When a substitutional N impurity at the Se site in bismuth rhodium selenide (BiRhSe) [#198] (at the allowed chemical potentials that minimize its formation energy) is calculated with r2SCAN with HSE06 band edges, the formation energy (charge +1, Fermi level at VBM) is 3.52 eV, the formation energy (charge 0, Fermi level at VBM) is 3.89 eV and the formation energy (charge -1, Fermi level at VBM) is 4.42 eV.
We ran vdW-DF-cx on MgHg6Se5Te2 [R3m] and found that its volume is 31.5 Å³ per atom.
We ran r2SCAN on sodium copper arsenide (Na3CuAs3) [#12] and found that its main component V_zz of the EFG tensor at Cu is 1.22 ×10²¹ V/m², its (V_xx − V_yy)/V_zz at the Cu site is 0.86, its magnitude of the Cu quadrupole coupling constant is 6.47 MHz and its position of the highest-frequency peak in the copper NQR spectrum is 3.62 MHz.
We ran HSE06 with spin–orbit coupling on BaYAgTeSe2 [#63] and found that its equilibrium electron-hole pair density of the undoped crystal at 900 K is 5e+15 cm⁻³.
When potassium indium iodide (K4InI5) [#139] is calculated with r2SCAN+rVV10, the electron DOS mass m_de is 1.1 m_0, the effective density of states for electrons at room temperature is 2.9e+19 cm⁻³, the energy difference between the first and second conduction bands is 0.86 eV, the effective mass of holes is 0.41 m_0, the DOS effective mass m*_DOS (holes) is 1.2 m_0 and the effective DOS N_v (T = 300 K) is 3.3e+19 cm⁻³.
When hafnium iron nitride (Hf2FeN) [#194] is calculated with PET-OMat-S (machine-learned potential), the volume is 14.4 Å³ per atom.
When the Ru-Cu compound RuCu2 [#139] is calculated with MS0, the volume is 12.1 Å³ per atom.
We ran r2SCAN+rVV10 on mercuric iodide (001)/rhombohedral alumina (01-12) and found that its work of separation (WoS) is 0.256 J/m², its closest atomic contact across the interface is 3.06 angstrom and its interface dipole Δ is -0.242 eV.
When potassium mercury aluminum bromide (KHg2AlBr4) [#1] is calculated with r2SCAN+rVV10, the average Bader charge of K is 0.86 e, the average Bader charge of Hg is -0.02 e, the average Bader charge of Al is 2.36 e and the average Bader charge of Br is -0.80 e.
We ran HSE06 on Ba on K's site in KGaH4 [Pnma] and found that its trap level E_t − E_v (-/+) is 5.00 eV, its trap depth E_c − E_t (-/+) is 1.24 eV, its trap level E_t − E_v (3-/-) is 6.15 eV and its trap depth E_c − E_t (3-/-) is 0.09 eV.
We ran r2SCAN on AlS [Pnnm] and found that its magnitude of the S quadrupole coupling constant is 14.0 MHz and its position of the highest-frequency peak in the sulfur NQR spectrum is 7.03 MHz.
When AgCuZnSiSe4 [#82] ((100) plane strained biaxially by -1%) is calculated with HSE12 (remark: without LO-TO splitting), the highest-frequency Γ mode without LO–TO splitting is 424 cm^-1.
We ran r2SCAN+rVV10 on the (010) surface of Cu2CdSiTe2Se2 [Fmm2] (ending in half a plane of Cu over Te) and found that its Δz of surface Cu (positive away from the slab center) is -0.86 angstrom.
We ran PBEsol on Mg2PN3 [Cmc21] and found that its volume is 10.8 Å³ per atom. In experiments on it, the volume is 10.87 Å³/atom (diffraction).
When Ac4N2Te2S [#12] is calculated with r2SCAN+rVV10, the effective mass of holes at 2° to the bc-plane normal is 0.33 m_0, the hole eff. mass (2° from c) is 0.97 m_0 and the b-axis hole effective mass is 4.4 m_0.
When Sr2Pt(OH)8 [#14] is calculated with r2SCAN, the F_vib including zero-point energy at 50 K is 167 meV atom⁻¹, the F_vib including zero-point energy at 100 K is 166 meV atom⁻¹, the F_vib including zero-point energy at 200 K is 158 meV atom⁻¹, the F_vib including zero-point energy at 298 K is 146 meV atom⁻¹, the F_vib including zero-point energy at 600 K is 79 meV atom⁻¹ and the F_vib including zero-point energy at 1000 K is -54 meV atom⁻¹.
When Li2RuF6 [P42/mnm] is calculated with r2SCAN, the shear modulus is 31.0 GPa, the Young's modulus is 78.6 GPa, the Poisson's coefficient ν is 0.27, the ρ_calc is 3.93 g/cc, the inverse volume compressibility is 56.4 GPa and the universal anisotropy index A^U is 0.56.
When dysprosium aluminum carbide (DyAl2C2) [#164] is calculated with r2SCAN, the shear modulus is 132 GPa and the Young's modulus is 311 GPa.
When chalcopyrite silver aluminum diselenide is calculated with r2SCAN, the ε_s is 8.4.
We ran r2SCAN+U+rVV10 on the (001) surface plane of iron oxide (Fe15O16) [#2] and found that its surface energy γ is 0.31 J/m².
We ran r2SCAN with independent particles and G0W0's gap on CdAlSbS [#29] (gap: G0W0, wavelength: 589, thickness: 30) and found that its polarization-dependent absorption edge shift is 0.60 eV, its abs. coeff. (589 nm) is 0.38 per μm, its theoretical maximum solar cell efficiency for a film 30 nm thick is 4.56 % and its ε_∞ (IPA) is 7.32.
When the La-Ir-Pd compound La3Ir7Pd2 [#166] is calculated with r2SCAN, the cell length a is 5.361 angstrom, the unit-cell parameter c is 26.78 angstrom, the ρ_calc is 14.76 g/cc and the avg. NN distance r_NN is 2.783 angstrom.
When magnesium copper phosphide (Mg2Cu6P5) [#139] is calculated with r2SCAN, the reflectivity for light of wavelength 450 nm is 45 %, the reflectivity for light of wavelength 550 nm is 40 %, the reflectivity for light of wavelength 633 nm is 39 % and the reflectivity for light of wavelength 650 nm is 39 %.
When a substitutional F impurity at the O site in iron(III) vanadate [#119] (site fraction 1/16) is calculated with PBEsol, the computed widest gap in the density of states around E_F is 1.026 eV and the computed HOMO-LUMO energy gap ΔE_HL is 0.000 eV. Measurements on undoped FeVO4 (P-1) find an optical gap of 2.1 eV.
When the Mn-Pt-Cu compound Mn2Pt9Cu [#123] is calculated with r2SCAN with spin–orbit coupling, the magnetocrystalline anisotropy energy per unit volume is -1.84 MJ/m³ and the E_MCA is -1.0 meV per magnetic atom.
We ran r2SCAN on the Ta-Ni-Ru-Rh compound TaNiRuRh [#47] and found that its intraband plasma frequency is 5.07 eV, its root-mean-square Fermi velocity is 4.25 ×10⁵ m/s, its ρ·λ is 9.19 ×10⁻¹⁶ Ω m², its minimum plasma frequency is 4.25 eV, its maximum plasma frequency is 5.85 eV and its ρλ product along the best axis is 6.68 ×10⁻¹⁶ Ω m².
When scandium cobalt germanide (Sc4Co7Ge6) [#229] is calculated with r2SCAN, the arithmetic mean of the phonon frequencies is 205 cm^-1, the Debye temp. (from avg. phonon frequency) is 393 K, the width of the largest phonon bandgap is 0 cm^-1, the vibrational zero-point energy is 38.1 meV atom⁻¹ and the specific isochoric heat capacity c_v at T = 298 K is 0.378 J g⁻¹ K⁻¹.
When ordered Zn0.5Hg0.5SiO3 [#146] is calculated with mTASK, the computed lowest direct band-gap energy E_dir is 3.070 eV.
We ran r2SCAN with spin–orbit coupling on the Mn-Nb-Ga compound Mn2NbGa [#123] and found that its magnetocrystalline anisotropy energy per unit volume is 0.82 MJ/m³, its E_MCA is 0.15 meV per magnetic atom, its μ₀H_K is 2.2 T, its magnetic hardness parameter κ is 1.10, its theoretical (BH)_max is 168 kJ/m³ and its spin-only saturation magnetization μ₀M_s is 0.92 T.
When Nb6Mo [C2/m] is calculated with HSE06, the lowest optical phonon frequency at Γ (imaginary shown as negative) is 82.88 cm^-1.
We ran r2SCAN+rVV10 on bismuth chromium telluride (BiCrTe2) [#166] and found that its magnetization M is 0.00 μ_B/atom.
When FrSiH3 [Pnma] is calculated with HSE06, the computed minimum vertical gap between the valence and conduction bands is 2.89 eV, the computed band gap with SOC is 2.89 eV and the computed smallest same-k valence-to-conduction gap with SOC is 2.89 eV.